First-principles data

Rb3Cu8S6 (space group C2/m) by DFT-r2SCAN => unscreened plasma energy of free electrons 1.47 eV, least unscreened plasma energy over polarisations 0.46 eV, lowest plasmon 12.73 eV, sunlight absorbed by an opaque piece 79 %, daylight through a 10 nm film 74 %, width of hyperbolic range 0.36 eV
Ti3NbIn2 (space group Cmmm, No. 65) by DFT-r2SCAN => interband ε2 (3 eV) 16, interband ε2 (5 eV) 12
HoCu2Ge2 (space group I4/mmm) by DFT-r2SCAN => interband ε2 (0.5 eV) 25, interband ε2 (0.75 eV) 26, interband ε2 (1 eV) 29, interband ε2 (1.25 eV) 27, interband ε2 (1.5 eV) 28, interband ε2 (2 eV) 15
P-6m2 NbN(10-10) on R3m InSe(0001) by r2SCAN+rVV10 => shortest distance across 3.24 Å, interface dipole 0.03 eV
Cs2TlAgBr6 (space group Fm-3m, No. 225), on the r2SCAN+rVV10 structure by DFT-HSE06 => theoretical band gap 0.00 eV; vs measured: band gap = 0.95 eV
4H-SiC (space group P6_3mc, No. 186), +3% shear strain between [1-100] and [11-20] by DD-r2SCANH => theoretical smallest direct gap 4.555 eV; vs measured: unstrained SiC (3C, F-43m): smallest direct gap = 6.0 eV (298 K)
CrOBr (space group Pmmn, No. 59) by r2SCAN+U+rVV10 => net moment 1.00 μB/atom
α-quartz SiO2 (space group P3_221, No. 154), vacancy-Zr pair (V_Si–Zr_Si) by DFT-HSE06 (remark: Zr_Si–v_Si(-4) can rearrange into a lower defect; Zr_Si–v_Si(-4) has rearranged away from the named sites; Zr_Si–v_Si(-4) may not be converged; Zr_Si–v_Si can rearrange into a lower defect) => metastable transition level above valence band (-3/-4) 5.70 eV, metastable transition level below conduction band (-3/-4) 2.09 eV
monoclinic LaSc3(BO3)4 (space group C2/c, No. 15), at 600 K by DFT-r2SCAN => lattice thermal conductivity within one 100 nm grain (a) 1.8 W/(m K), lattice thermal conductivity within one 100 nm grain (b) 2.2 W/(m K), lattice thermal conductivity within one 100 nm grain (c) 1.6 W/(m K)
PtIn8O8 (space group Fm-3m), electrons by HSE06+SOC => Seebeck coefficient at 300 K (doping 1e+18 per cm³) -259 μV/K, Seebeck coefficient at 300 K (doping 1e+19 per cm³) -98 μV/K, Seebeck coefficient at 300 K (doping 1e+20 per cm³) -26 μV/K
YPdNiIn, slab cut parallel to the (110) plane, about 9 Å thick by DFT-PBEsol => density of states within about 0.2 eV of the Fermi level 0.622 states/eV per atom
Zn4B6O13 (space group I-43m, No. 217), O self-interstitial by DFT-HSE06 => transition level above valence band (+1/0) 0.55 eV, transition level below conduction band (+1/0) 4.93 eV, transition level above valence band (0/-1) 3.55 eV, transition level below conduction band (0/-1) 1.93 eV, transition level above valence band (-1/-2) 4.14 eV, transition level below conduction band (-1/-2) 1.34 eV
tetragonal Ru2Ge3, CB electrons by HSE06+SOC => Seebeck coefficient at 300 K (doping 1e+18 per cm³) -706 μV/K, Seebeck coefficient at 300 K (doping 1e+19 per cm³) -508 μV/K, Seebeck coefficient at 300 K (doping 1e+20 per cm³) -313 μV/K, Seebeck coefficient at 300 K (doping 1e+21 per cm³) -128 μV/K
Sc3Mn7B2 (space group R-3m, No. 166) by DFT-r2SCAN => states at the Fermi level per eV per atom of its element (Sc 3d) 0.74, states at the Fermi level per eV per atom of its element (Mn 3d) 0.56, states at the Fermi level per eV per atom of its element (B 2p) 0.10
CeFe3(BO3)4 (space group R32, No. 155) by r2SCAN+U shifted to the HSE06 gap => theoretical onset above band gap 0.01 eV, onset of direct absorption at 10 per μm 4.61 eV, direct absorption at 589 nm 0.00 per μm, efficiency of an ideal solar cell 0.5 μm thick by direct absorption 6.0 %
Hf2CoRh (space group P4/mmm, No. 123) by DFT-r2SCAN => reflectance (450 nm) 40 %, reflectance (550 nm) 44 %, reflectance (633 nm) 43 %, reflectance (650 nm) 43 %
ordered AgTe0.5SeS0.5 (space group Cc, No. 9) by r2SCAN and r2SCAN+rVV10 => refractive indices for light polarised (at θ = 17° from z and φ = 0° from x) 3.506, refractive indices for light polarised (along b) 3.713, refractive indices for light polarised (at θ = 73° from z and φ = 180° from x) 3.750
PbBiOsO6 (space group P-31c, No. 163) by DFT-HSE06 => sizes of the largest moments within atomic spheres (Os) 0.61 μB
MnNi6Sn (space group P-6m2) by DFT-r2SCAN => electrons per atom (filled shells, Sn 5p) 3.2, band centre from the Fermi level (filled shells, Sn 5p) -4.70 eV
ordered AgCd0.5Zn1.5GaS4 (space group P1, No. 1), +3% uniaxial strain along [010], other dimensions held by DFT-r2SCAN => hole mass (harmonic mean over directions) 0.570 m_e, energy relative to the unstrained cell 5.661 meV/atom, uniaxial stress, positive in tension 2.982 GPa
Li3Ni4O8 (space group C2/m, No. 12) by r2SCAN+U => mean Bader basin volume (Li) 2.9 Å³, mean Bader basin volume (Ni) 7.2 Å³, mean Bader basin volume (O) 11.9 Å³
Ga2Al2N3As (space group Cm) by MACE-MPA-0 (machine-learned potential) => lowest optical phonon at the zone centre (negative if imaginary) 110.8 cm⁻¹
RhGaGe2 (space group Cmcm, No. 63) by DFT-r2SCAN => states at the Fermi level per eV per atom of its element (Rh 4d) 0.27, states at the Fermi level per eV per atom of its element (Ga 4s) 0.024, states at the Fermi level per eV per atom of its element (Ga 4p) 0.11, states at the Fermi level per eV per atom of its element (Ge 4s) 0.097, states at the Fermi level per eV per atom of its element (Ge 4p) 0.098
Na2MgMnF6 (space group P21/c) by r2SCAN+U => magnetisation 0.49 T